Calculated properties

InGa3N3As in Cm | HSE06 (remark: doubtful: it includes the strain energy of another functional's geometry) | formation energy: -0.19 eV/atom
Ti4CN3 in R-3m | r²SCAN | formation energy: -1.72 eV/atom
intermetallic NbVSn4 in I4/mcm | r²SCAN | formation energy: -0.01 eV/atom
intermetallic CoPt9Ga2 in P4/mmm | r²SCAN | formation energy: -0.34 eV/atom
La4PdSe2S in P2/m | r2SCAN+rVV10 | formation energy: -1.91 eV/atom
Cs2AgBiBr6 double perovskite | LAK | formation energy: -1.31 eV/atom
La4Al4SeS in C2/m | HSE06 | formation energy: -1.27 eV/atom
ZnGeO3 in P-1 | r²SCAN | formation energy: -1.64 eV/atom
TmPS in Pnma | r²SCAN | formation energy: -1.79 eV/atom
Ba3AlN3 (barium aluminum nitride) in P-1 | HSE06 | formation energy: -0.69 eV/atom
cubic Laves phase NdMg2 | r²SCAN | formation energy: -0.13 eV/atom
intermetallic Sr2Ni3AuZn4 in Amm2 | HSE06 | formation energy: -0.21 eV/atom
KBaOH in P4/nmm | HSE06 (remark: doubtful: it includes the strain energy of another functional's geometry) | formation energy: -1.15 eV/atom
intermetallic MnAg2Sn in Fm-3m | OFR2 | formation energy: 0.16 eV/atom
Ruddlesden-Popper Sr2TiO4 in I4/mmm | r²SCAN | formation energy: -3.35 eV/atom; vs experimental value: formation enthalpy = -2288 kJ/mol (298 K, Kubaschewski's thermochemical tables)
ZrAlC2 (zirconium aluminum carbide) in P4/mmm | HSE06 (remark: doubtful: it includes the strain energy of another functional's geometry) | formation energy: 0.02 eV/atom
Sr2Ag3US6 (strontium silver uranium sulfide) in C2/m | r²SCAN | formation energy: -1.33 eV/atom
LaB6 (lanthanum boride) in Pm-3m | PBEsol | formation energy: -0.56 eV/atom; vs experimental value: formation enthalpy = -400.4 kJ/mol (298 K, solution calorimetry in Pt)
Ca4Al3Si (calcium aluminum silicide) in Pmm2 | r²SCAN | formation energy: -0.35 eV/atom
CuZnSnO4 (copper zinc tin oxide) in Imma | r2SCAN+U | formation energy: -1.54 eV/atom
Mg2Zr2Zn in I4/mmm | r²SCAN | formation energy: -0.11 eV/atom
ScIn5S4 (scandium indium sulfide) in Pm | r2SCAN+rVV10 | formation energy: -0.87 eV/atom
BaY2S4 (barium yttrium sulfide) in Pnma | r²SCAN | formation energy: -2.49 eV/atom
B3Al3P2Sb4 in P3m1 | MACE-MPA-0 (machine-learned potential) (remark: doubtful: it relaxed to a cell whose proportions differ from the given one's by over 8%) | formation energy: 0.19 eV/atom
Mo2P3 in P-6m2 | r²SCAN | formation energy: -0.61 eV/atom
TiMo2AlC2 in P63/mmc | LDA (remark: doubtful: it includes the strain energy of another functional's geometry) | formation energy: -0.54 eV/atom
ZnY3N in Pm-3m | PET-MAD-S 1.6 (machine-learned potential) | formation energy: -0.92 eV/atom
Mg2PdAg in P4/mmm | r²SCAN | formation energy: -0.45 eV/atom
CaAs (calcium arsenide) in P-62m | r2SCAN+rVV10 | formation energy: -1.29 eV/atom
LiFe2Al in I4/mmm | r²SCAN | formation energy: 0.02 eV/atom
NiZrSnO6 (nickel zirconium tin oxide) in P6322 | r2SCAN+U+rVV10 | formation energy: -2.00 eV/atom
intermetallic Hf2Ta3Rh in R-3m | r²SCAN | formation energy: -0.31 eV/atom